Simulation summary

C$_{15}$H$_{8}$OCl$_{4}$ in No. 1; r²SCAN; r2SCAN gap without the coupling 2.35 eV
tantalum dioxyfluoride (TaO$_{2}$F) in No. 74; r²SCAN; r2SCAN gap without the coupling 3.04 eV; vs experimental value: TaO2F (perovskite-type with empty A site, Pm-3m): band gap 4.1 eV (powder, diffuse reflectance)
KBiGeO$_{4}$ in No. 11; r²SCAN; r2SCAN gap without the coupling 3.49 eV
Ag$_{5}$PSe$_{4}$Cl$_{2}$ in No. 38; r²SCAN; r2SCAN gap without the coupling 1.21 eV
BaGeP2 in I-42d; r²SCAN; r2SCAN gap without the coupling 0.78 eV
titanium dioxide (TiO$_{2}$) in No. 62; r²SCAN; r2SCAN gap without the coupling 2.62 eV; vs experimental value: TiO2 (phase not stated): band gap 3.0 eV (298 K)
Cs$_{2}$LiSrBr$_{5}$ in No. 36; r²SCAN; r2SCAN gap without the coupling 4.96 eV
Rb$_{2}$BaThO$_{4}$ in No. 10; r²SCAN; r2SCAN gap without the coupling 3.20 eV
K$_{2}$CaSi$_{4}$O$_{10}$ in No. 2; r²SCAN; r2SCAN gap without the coupling 5.08 eV
C$_{11}$H$_{11}$BrN$_{2}$O$_{2}$S in No. 2; r²SCAN; r2SCAN gap without the coupling 3.06 eV
Cs2LiAu3F12 in R-3; r²SCAN; r2SCAN gap without the coupling 2.95 eV
Cs$_{2}$Rb$_{2}$OI$_{2}$ in No. 139; r²SCAN; r2SCAN gap without the coupling 1.67 eV
RbLa$_{2}$Ti$_{2}$NbO$_{10}$ in No. 99; r²SCAN; r2SCAN gap without the coupling 2.31 eV
Tl2SeBr2Cl4 in I4/mmm; r²SCAN; r2SCAN gap without the coupling 2.11 eV
(NH$_{4}$)$_{2}$Zn$_{5}$(HPO$_{3}$)$_{6}$·4H$_{2}$O in No. 2; r²SCAN; r2SCAN gap without the coupling 5.91 eV
RaSrPdF$_{6}$ in No. 41; r²SCAN; r2SCAN gap without the coupling 2.13 eV